Q: What does r2SCAN meta-GGA give for MnNiPd6S8 [P2/m] (ε = +1% along [100], all other strain components zero)?
A: The average DOS within approximately ±0.4 eV of the Fermi level is 0.258 states/eV per atom, the spin polarisation in the vicinity of the Fermi level is 4.55 %, the highest spin moment of any atom is 4.000 Bohr magnetons, the total energy per atom referenced to zero strain is 0.824 meV atom⁻¹ and the uniaxial tensile stress (negative in compression) is 1.630 GPa.

Task: estimate the r2SCAN+SOC result for a neutral Zn-on-Ru antisite (next to 6 Ru, 6 Si and 2 Zn) in Ru6ZnSi5 [C2/m] (24-atom cell).
Answer: average DOS within approximately ±0.4 eV of the Fermi level 0.239 states/eV per atom

Task: estimate the GAM result for LiPd2Y6Zn3 [I4mm] (in the Y6Pd2LiAg3 lattice).
Answer: average DOS within approximately ±0.4 eV of the Fermi level 0.877 states/eV per atom

Experimentally, Ni3Fe (Pm-3m) has an ordered moment of 2.75 μB (for Fe, neutron diffraction).
Q: What does HSE06 hybrid DFT give for L12 Ni3Fe [Pm-3m]?
A: The average DOS within approximately ±0.4 eV of the Fermi level is 0.239 states/eV per atom, the spin polarisation in the vicinity of the Fermi level is -9.58 % and the highest spin moment of any atom is 3.544 Bohr magnetons.

Q: What does r2SCAN+SOC give for C3TaTi3 [Cmcm] (-1.6% (010) biaxial strain)?
A: The average DOS within approximately ±0.4 eV of the Fermi level is 0.329 states/eV per atom.

Q: What does HISS give for Fe_{Rh} in B2BaRh3 [P6/mmm] (1 out of 18)?
A: The average DOS within approximately ±0.4 eV of the Fermi level is 0.162 states/eV per atom.

Q: What does r2SCAN meta-GGA give for a neutral Al vacancy (next to 10 Al, 1 Cu and 1 Mo) in MoCuAl10 [P-1] (36-atom cell)?
A: The average DOS within approximately ±0.4 eV of the Fermi level is 0.443 states/eV per atom.

Q: What does TASK give for Nb2S5Se3V2 [P3m1] (at p = 3 GPa)?
A: The average DOS within approximately ±0.4 eV of the Fermi level is 0.493 states/eV per atom, the spin polarisation in the vicinity of the Fermi level is 49.59 % and the highest spin moment of any atom is 1.464 Bohr magnetons.

Q: What does r2SCAN meta-GGA give for AgCr4NiSe8 [F-43m]?
A: The average DOS within approximately ±0.4 eV of the Fermi level is 0.468 states/eV per atom and the highest spin moment of any atom is 3.035 Bohr magnetons.

Task: estimate the HSE06 hybrid DFT result for Pt2TeSe [P-6m2].
Answer: average DOS within approximately ±0.4 eV of the Fermi level 0.445 states/eV per atom

Task: estimate the DFT (PBEsol) result for neutral Te_{Ag} (site 1 of 2) in silver antimony ditelluride [P-3m1] (supercell size: 36 atoms).
Answer: average DOS within approximately ±0.4 eV of the Fermi level 0.473 states/eV per atom

Task: estimate the DFT (PBEsol) result for Ca2InIrPd [Pnma].
Answer: average DOS within approximately ±0.4 eV of the Fermi level 0.458 states/eV per atom and relative energy taking the Pmmn atomic ordering with 0% unlike-species pairs as zero 16.68 meV atom⁻¹

Task: estimate the GFN1-xTB (tight binding) result for TiPt4S3Se7 [P3m1] (remark: doubtful: the average over energy may be far from the value at the Fermi level itself, and can even change the other way).
Answer: average DOS within approximately ±0.4 eV of the Fermi level 0.532 states/eV per atom

Q: What does r2SCAN meta-GGA give for neutral Y_{Sn} in La2SnY [P4/mmm] (supercell size: 32 atoms)?
A: The average DOS within approximately ±0.4 eV of the Fermi level is 1.162 states/eV per atom.

Q: What does BLYP give for B_{C} in orthorhombic molybdenum hemicarbide (1 out of 8)?
A: The average DOS within approximately ±0.4 eV of the Fermi level is 0.580 states/eV per atom.

Task: estimate the DFT (PBEsol) result for neutral As_{Te} in AsLa2Te [P4/mmm] (supercell size: 32 atoms).
Answer: average DOS within approximately ±0.4 eV of the Fermi level 0.415 states/eV per atom

Task: estimate the r2SCAN meta-GGA result for neutral O_{i} in Ca2Pd6Sn [P-3] (supercell size: 27 atoms).
Answer: average DOS within approximately ±0.4 eV of the Fermi level 0.396 states/eV per atom

Task: estimate the LAK result for SbSeY2 [C2/m].
Answer: average DOS within approximately ±0.4 eV of the Fermi level 0.373 states/eV per atom

Task: estimate the r2SCAN meta-GGA result for Li_{Al} in B2 AlIr (1 out of 16).
Answer: average DOS within approximately ±0.4 eV of the Fermi level 0.108 states/eV per atom

Task: estimate the r2SCAN meta-GGA result for In3MoZr4 [P4/mmm].
Answer: average DOS within approximately ±0.4 eV of the Fermi level 0.608 states/eV per atom

Task: estimate the mBEEF result for TiW2 [Fd-3m].
Answer: average DOS within approximately ±0.4 eV of the Fermi level 0.525 states/eV per atom

Task: estimate the vdW-DF2 result for Ti_{Zr} in CuPd9Zr2 [P4/mmm] (1 out of 4).
Answer: average DOS within approximately ±0.4 eV of the Fermi level 0.635 states/eV per atom

Task: estimate the r2SCAN+SOC result for Ga4In2N3Sb3 [P3m1].
Answer: average DOS within approximately ±0.4 eV of the Fermi level 0.157 states/eV per atom

Task: estimate the vdW-DF-cx result for C2Hf2Si2TiZr [Pm] (1:1 superlattice).
Answer: average DOS within approximately ±0.4 eV of the Fermi level 0.362 states/eV per atom

Q: What does HSE06 hybrid DFT give for neutral v_{Ir} in CoFe4IrSi2 [P-4m2] (supercell size: 32 atoms)?
A: The average DOS within approximately ±0.4 eV of the Fermi level is 0.277 states/eV per atom, the spin polarisation in the vicinity of the Fermi level is -8.34 %, the net spin magnetization integrated over the cell is 48.88 Bohr magnetons and the highest spin moment of any atom is 3.163 Bohr magnetons.

Q: What does SCAN+rVV10 give for CoRu5W2 [Amm2]?
A: The average DOS within approximately ±0.4 eV of the Fermi level is 0.867 states/eV per atom.

Q: What does SCAN give for MoNbO5 [P4/n] (in the VMoO5 lattice)?
A: The average DOS within approximately ±0.4 eV of the Fermi level is 0.353 states/eV per atom.

Q: What does HSE06 hybrid DFT give for neutral v_{P} (3-fold site) in Ca2Ni3P4 [P-4m2] (supercell size: 36 atoms)?
A: The average DOS within approximately ±0.4 eV of the Fermi level is 0.363 states/eV per atom.

Q: What does DFT (PBEsol) give for Co_{Pd} in Ag7Ca3Pd2 [R-3m] (dopant: Co, 16.7%)?
A: The average DOS within approximately ±0.4 eV of the Fermi level is 0.492 states/eV per atom, the spin polarisation in the vicinity of the Fermi level is -18.07 %, the net spin magnetization integrated over the cell is 1.536 Bohr magnetons and the highest spin moment of any atom is 1.655 Bohr magnetons.

Task: estimate the HISS result for cubic columbium carbide.
Answer: average DOS within approximately ±0.4 eV of the Fermi level 0.276 states/eV per atom

Task: estimate the WC result for AsNb10Sn3Ta2 [Pmmm].
Answer: average DOS within approximately ±0.4 eV of the Fermi level 1.014 states/eV per atom

Task: estimate the GAM result for CdFeZn5 [Ama2].
Answer: average DOS within approximately ±0.4 eV of the Fermi level 0.525 states/eV per atom, spin polarisation in the vicinity of the Fermi level -49.36 % and highest spin moment of any atom 2.271 Bohr magnetons